| Crystal | Space group | System | measured | Theory | Remark | Result |
|---|---|---|---|---|---|---|
| CdAs2O6(10-11) grown on GaAs(110) | - | - | - | r²SCAN+rVV10 with HSE06 band edges | - | valence band step from GaAs to CdAs2O6 -2.73 eV; conduction band step from GaAs to CdAs2O6 0.18 eV |
| hexagonal CuEr3S7Sn | P63 | hydrogen interstitial (H_i) | - | HSE06 | 4f levels left out | transition level (+/-) above E_v 1.90 eV; transition level (+/-) below E_c 0.58 eV |
| (101)-oriented monoclinic AsFO4Ti surface | C2/c | 0.5 F (out of TiAsF) termination above O, O, TiAsF0.5 (out of TiAsF) and O, from the bulk band edges | - | r2SCAN | - | surface ionisation energy 9.64 eV |
| orthorhombic BaO7Te2Zn | Ama2 | oxygen-site carbon (C_O), site 4b at 0.25 0.48 0.97 | - | r²SCAN with HSE06 band edges | further charges may be stable | zero-phonon line energy E_ZPL for capture of a hole by the defect with charge 0 1.97 eV; Franck–Condon shift for hole capture at charge 0 0.72 eV; avg. phonon energy (h⁺ capture at q = 0) 44 meV; lower bound on the electron–phonon coupling strength (Huang–Rhys S) for hole capture at defect charge 0 16.6; classical barrier for nonradiative hole capture in charge state 0 0.54 eV; PL band maximum ħω_max for radiative capture of a VBM hole in charge state 0 1.24 eV |
| monoclinic Co2PdTe3 | P21/m | - | - | r²SCAN+rVV10 | - | average QTAIM charge of Co 0.29 e; average QTAIM charge of Pd -0.20 e; average QTAIM charge of Te -0.13 e |
| MgRh2Cu | C2/m | - | - | r2SCAN | - | distance between the nearest rhodium and copper atoms 2.61 Å; distance between the nearest magnesium and rhodium atoms 2.66 Å |
| hexagonal Al2Fe3Si | P63/mmc | - | - | r2SCAN | - | net magnetization 0.00 μB per atom |
| orthorhombic MgO3Zn2 | Cmc21 | - | MgO3Zn2 (alloy, P63mc): band gap = 3.99 eV (film, optical transmission) | HSE06 | - | calculated band gap E_g 3.41 eV |
| cubic perovskite barium ruthenium trioxide | Pm-3m | - | - | LDA | doubtful | N(E) within ~0.2 eV of E_F 0.805 states/eV per atom; largest on-site spin moment 0.443 Bohr magnetons |
| 2H-silver cobaltite | P63/mmc | - | - | r²SCAN+U | - | average electron effective mass 0.70 m0 |
| NiAs-type IrSn | - | - | - | r2SCAN | - | formation enthalpy -0.25 eV per atom |
| cubic GaHfMgPt | F-43m | - | - | r2SCAN | - | Fermi-level density of states g(E_F) in the presence of SOC 0.35 per eV per atom |